Computed values

Within r2SCAN+U fit to orders, Ac₄NiMn₃O₁₂ (R-3) is found to have a magnon bandwidth from energy mapping of 322 meV, a Weiss temperature θ from a fit to spin-configuration energies of 839 K and a spin stiffness D (fit to magnetic orderings) of 119 meV Å².
Within r2SCAN+U fit to orders, TiVF₆ (P312) is found to have a magnon bandwidth from energy mapping of 26 meV, a Weiss temperature θ from a fit to spin-configuration energies of 112 K and a spin stiffness D (fit to magnetic orderings) of 111 meV Å².
Within r2SCAN+U+rVV10 fit to orders, Rb₄Fe₃Cl₁₂ (R-3m) is found to have a magnon bandwidth from energy mapping of 52 meV, a Weiss temperature θ from a fit to spin-configuration energies of -324 K and a spin-wave speed c from a spin model fitted to the energies of magnetic orderings of 4.2 km s⁻¹.
VF₃ (Imma) was studied in r2SCAN+U+rVV10 fit to orders, where its magnon bandwidth from energy mapping equals 56 meV, its Weiss temperature θ from a fit to spin-configuration energies equals 56 K and its spin-wave speed c from a spin model fitted to the energies of magnetic orderings equals 5.8 km s⁻¹.
NiCO3 (R-3c) was studied in r2SCAN+U fit to orders, where its magnon bandwidth from energy mapping equals 7 meV, its Weiss temperature θ from a fit to spin-configuration energies equals -9 K, its spin-wave speed c from a spin model fitted to the energies of magnetic orderings equals 1.7 km s⁻¹ and its molecular-field Néel point (fit to ordered spin states) equals 25 K.
In the lab, KVF3 (Pm-3m) shows a Curie-Weiss temperature of -220 K (cubic perovskite, magnetic susceptibility). Within r2SCAN+U+rVV10 fit to orders, perovskite KVF₃ is found to have a magnon bandwidth from energy mapping of 26 meV, a Weiss temperature θ from a fit to spin-configuration energies of -153 K and a spin-wave speed c from a spin model fitted to the energies of magnetic orderings of 9.4 km s⁻¹.
Within r2SCAN+U fit to orders, Lu₂NiMnO₆ (P2₁/c) is found to have a magnon bandwidth from energy mapping of 57 meV, a Weiss temperature θ from a fit to spin-configuration energies of 120 K and a spin stiffness D (fit to magnetic orderings) of 51 meV Å².
Within r2SCAN+U fit to orders, Cr₂VMoO₈ (Cm) is found to have a magnon bandwidth from energy mapping of 124 meV, a Weiss temperature θ from a fit to spin-configuration energies of 129 K and a spin stiffness D (fit to magnetic orderings) of 65 meV Å².
Within r2SCAN+U+rVV10 fit to orders, KNiCl₃ (I4/mcm) is found to have a magnon bandwidth from energy mapping of 116 meV, a Weiss temperature θ from a fit to spin-configuration energies of -510 K and a spin-wave speed c from a spin model fitted to the energies of magnetic orderings of 52.9 km s⁻¹.
In the lab, CrGeTe3 (R-3) shows a spin stiffness of 38 meV Å² (give or take 7, a mean over directions, at low temperatures, from magnetisation by Bloch's law, on single crystals). Within r2SCAN+rVV10 fit to orders, CrGeTe3 (R-3) is found to have a magnon bandwidth from energy mapping of 80 meV, a Weiss temperature θ from a fit to spin-configuration energies of 224 K and a spin stiffness D (fit to magnetic orderings) of 102 meV Å².
Within r2SCAN+U fit to orders, AgFe₂OF₅ (Imm2) is found to have a magnon bandwidth from energy mapping of 80 meV, a Weiss temperature θ from a fit to spin-configuration energies of -869 K, a spin-wave speed c from a spin model fitted to the energies of magnetic orderings of 28.2 km s⁻¹ and a molecular-field Néel point (fit to ordered spin states) of 822 K.
Within r2SCAN+rVV10 fit to orders, GaCrSe₃ (P-3m1) is found to have a magnon bandwidth from energy mapping of 130 meV and a Weiss temperature θ from a fit to spin-configuration energies of 504 K.
Within r2SCAN+U fit to orders, AgCoF₄ (Cmmm) is found to have a magnon bandwidth from energy mapping of 14 meV, a Weiss temperature θ from a fit to spin-configuration energies of 8 K, a spin-wave speed c from a spin model fitted to the energies of magnetic orderings of 2.6 km s⁻¹ and a molecular-field Néel point (fit to ordered spin states) of 71 K.